{"formula": "Ca2Cu7Zn", "sg": "P-4m2", "xc": "r2SCAN meta-GGA", "ρ × λ (worst axis) [×10⁻¹⁶ Ω m²]": 16.7}
{"formula": "Ho4As3S", "sg": "I4/mmm", "xc": "r2SCAN meta-GGA", "bulk modulus B [GPa]": 90}
{"formula": "WRa2O5", "sg": "P1", "xc": "HSE06 hybrid DFT", "calculated smallest direct band-gap energy E_g,dir [eV]": 4.14, "calculated E_g (with SOC) [eV]": 3.97, "mass per unit volume [g/cm^3]": 6.99, "energy above the convex hull of competing phases [meV per atom]": 83}
{"formula": "TaO", "sg": "R-3m", "case": "under 4 GPa", "xc": "DFT-LDA", "lowest optical-branch frequency at the BZ center (negative for an imaginary mode) [cm^-1]": 210.4}
{"formula": "PbV6O11", "sg": "C2/m", "xc": "r2SCAN+U", "transport spin polarization P_t [%]": 100}
{"formula": "VCuAgO4(010)", "sg": "Pnma", "xc": "r2SCAN meta-GGA", "surface energy [J/m2]": 0.54}
{"formula": "CsSbSe2", "sg": "P21/c", "case": "neutral Se monovacancy", "xc": "r2SCAN+rVV10", "net moment change per monovacancy (ΔM_vac) [μ_B]": 0.00}
{"formula": "La3NiAl3Sn2", "sg": "P-62m", "xc": "r2SCAN meta-GGA", "Im ε_inter at ħω = 3 eV": 19, "Im ε_inter at ħω = 5 eV": 7.1}
{"formula": "AlLaTeO6", "sg": "P312", "case": "temperature: 300", "xc": "Boltzmann equation in r2SCAN", "κ_l,avg (300 K, phonon BTE, r2SCAN) [W m-1 K-1]": 8.30, "lattice contribution to the thermal conductivity along the least conducting axis at room temperature, calculated by solving the BTE with the r²SCAN functional [W m-1 K-1]": 7.26, "lattice thermal conductivity anisotropy ratio κ_max/κ_min at room temperature (BTE, r2SCAN)": 1.21, "average phonon broadening relative to mode frequency at room temperature from the BTE with the r2SCAN functional [%]": 1.13, "coherence fraction κ_C/(κ_P + κ_C) at room temperature from r2SCAN BTE calculations [%]": 2.22}
{"formula": "PbLi4O4", "sg": "Cmcm", "xc": "HSE06 hybrid DFT", "calculated energy gap [eV]": 3.00}
{"formula": "In3Rh2Ti2Zr", "sg": "Amm2", "xc": "r2SCAN meta-GGA", "Im ε_inter at ħω = 3 eV": 16, "Im ε_inter at ħω = 5 eV": 11}
{"formula": "Ge", "case": "Bi substitutional", "xc": "HSE06 hybrid DFT", "net magnetic moment of the defect with charge +1 [μ_B]": 0}
{"formula": "PtYb", "sg": "Pnma", "xc": "r2SCAN meta-GGA", "spectral reflectance R(λ) at 450 nm [%]": 49, "spectral reflectance R(λ) at 550 nm [%]": 51, "spectral reflectance R(λ) at 633 nm [%]": 53, "spectral reflectance R(λ) at 650 nm [%]": 53}
{"formula": "ZnRuCa2N", "sg": "P4/mmm", "xc": "r2SCAN meta-GGA", "Ca 3d PDOS at E_F (states/eV/Ca atom)": 0.38, "Ru 4d PDOS at E_F (states/eV/Ru atom)": 0.61, "Zn 3d PDOS at E_F (states/eV/Zn atom)": 0.004, "N 2p PDOS at E_F (states/eV/N atom)": 0.20}
{"formula": "KAl(BH4)4", "sg": "Fddd", "xc": "r2SCAN meta-GGA", "E above hull [meV per atom]": 0.0, "crystal binding energy relative to isolated atoms [eV per atom]": 3.25, "mass per unit volume [g/cm^3]": 0.96}
{"formula": "1T-HfSe2", "xc": "r2SCAN+rVV10", "calculated minimum vertical gap of the isolated monolayer minus its band gap [eV]": 0.85, "monolayer ionization potential [eV]": 5.89, "work function difference ΔΦ between the two faces of a free-standing layer [eV]": 0.00, "calculated band gap shift of the free-standing single layer relative to the bulk [eV]": 0.16, "net magnetic moment per unit area of a freestanding monolayer [μB per nm²]": 0}
{"formula": "AuPd2Fe", "sg": "P4/mmm", "xc": "r2SCAN with spin–orbit coupling", "magnetocrystalline anisotropy energy per unit volume [MJ/m³]": 0.76, "magnetocrystalline anisotropy (MCA) [meV per magnetic atom]": 0.29}
{"formula": "Sr2NF", "sg": "Fd-3m", "case": "free holes", "xc": "HSE06 with spin–orbit coupling", "remark": "The holes are so heavy that they may hop rather than move in bands, which the calculation assumes", "Seebeck coefficient at 600 K and a carrier concentration of 1e+18 cm⁻³ [μV K⁻¹]": 878, "Seebeck coefficient at 600 K and a carrier concentration of 1e+19 cm⁻³ [μV K⁻¹]": 680, "Seebeck coefficient at 600 K and a carrier concentration of 1e+20 cm⁻³ [μV K⁻¹]": 482, "Seebeck coefficient at 600 K and a carrier concentration of 1e+21 cm⁻³ [μV K⁻¹]": 287}
{"formula": "bilayer with YOI on top of CdPSe3", "xc": "HSE06 with r2SCAN's spin-orbit shift", "calculated energy gap of CdPSe3 [eV]": 2.37, "calculated energy gap of YOI [eV]": 4.44}
{"formula": "FeZr3Ge3", "sg": "C2/m", "xc": "r2SCAN meta-GGA", "avg. Bader charge (Zr) [e]": 1.38, "avg. Bader charge (Fe) [e]": -0.25, "avg. Bader charge (Ge) [e]": -1.30}
{"formula": "IrCs2Te3O12", "sg": "C2/m", "case": "calculated at 600 K", "xc": "r2SCAN meta-GGA", "median mean free path of heat-carrying phonons [nm]": 14, "median group velocity of heat-carrying phonons [km s⁻¹]": 2.8, "median τ of heat-carrying phonons [ps]": 5.9}
{"formula": "AlFe2", "sg": "I4/mmm", "xc": "DFT (PBEsol)", "cell volume per atom [Å^3/atom]": 11.6}
{"formula": "Sn4Pt3RhSr2", "sg": "P-4m2", "xc": "r2SCAN meta-GGA", "Sr 4d PDOS at E_F (states/eV/Sr atom)": 0.43, "Rh 4d PDOS at E_F (states/eV/Rh atom)": 1.16, "Pt 5d PDOS at E_F (states/eV/Pt atom)": 0.33, "Sn 5s PDOS at E_F (states/eV/Sn atom)": 0.040, "Sn 5p PDOS at E_F (states/eV/Sn atom)": 0.46}
{"formula": "rock-salt SnTe", "sg": "Fm-3m", "case": "+1% uniaxial strain along [111]", "xc": "r2SCAN meta-GGA", "cell volume per atom [Å^3/atom]": 32.5, "experiment": "unstrained SnTe (Fm-3m): volume 31.11 Å³/atom (diffraction)"}
{"formula": "amorphous Al3O3N", "case": "holes trapped by the film itself, mean over sites", "xc": "r2SCAN meta-GGA", "remark": "the same calculation in HSE06 failed its lab check in oxides; a learned potential made the glass", "transition level ε(2+/+) measured from the VBM [eV]": 0.22, "transition level ε(+/0) measured from the VBM [eV]": 0.37, "transition level ε(2+/0) measured from the VBM [eV]": 0.30}
{"formula": "AgPd12Hf3", "sg": "P4/mmm", "xc": "r2SCAN meta-GGA", "Im ε_inter at ħω = 3 eV": 18, "Im ε_inter at ħω = 5 eV": 7.8}
{"formula": "BPS4", "sg": "I222", "case": "hole self-trapping", "xc": "r2SCAN+rVV10", "remark": "no self-trapped carrier was found", "E_trap [eV]": 0.00}
{"formula": "Ge2SiO6", "sg": "P42/mnm", "xc": "HSE06 hybrid DFT", "total magnetic moment per atom [μB per atom]": 0.00}
{"formula": "La2AtBr5", "sg": "Pm", "xc": "r2SCAN+rVV10", "DOS effective mass m_d* of the conduction band [m_e]": 14, "N_c at room temperature [cm^-3]": 1.3e+21, "splitting between the lowest and second-lowest conduction bands [eV]": 0.00, "effective mass of holes [m_e]": 1.7, "hole DOS mass m_dh [m_e]": 1.9, "N_v at room temperature [cm^-3]": 6.4e+19}
{"formula": "Ga2AgBa2", "sg": "C2/m", "xc": "r2SCAN meta-GGA", "absorption cross section per unit volume of a small sphere in water from 400 to 700 nm [μm²/μm³]": 28, "absorption cross section per unit volume of a small sphere in water from 700 to 1350 nm [μm²/μm³]": 6.3}
{"formula": "Ge3Te2Se", "sg": "P-3m1", "xc": "r2SCAN with spin-orbit coupling", "E_inv (r2SCAN, negative for inverted bands) [eV]": 0.03}
{"formula": "IrNi3Ge4", "sg": "Pm", "xc": "r2SCAN meta-GGA", "shear modulus [GPa]": 74.5, "Young's modulus (Y) [GPa]": 194, "Poisson's ratio ν": 0.30, "mass per unit volume [g/cm^3]": 9.82, "K [GPa]": 159, "universal anisotropy": 1.1}